Compound; Symmetry; Case; Functional; Volume [Å³ per atom]; measured
C₂H₂N₆O₄; No. 14; pressurized to 3 GPa; HSE06+D3(BJ); 9.7; C2H2N6O4 (P21/c) at ambient pressure: volume 11.47 Å³/atom (293 K, diffraction)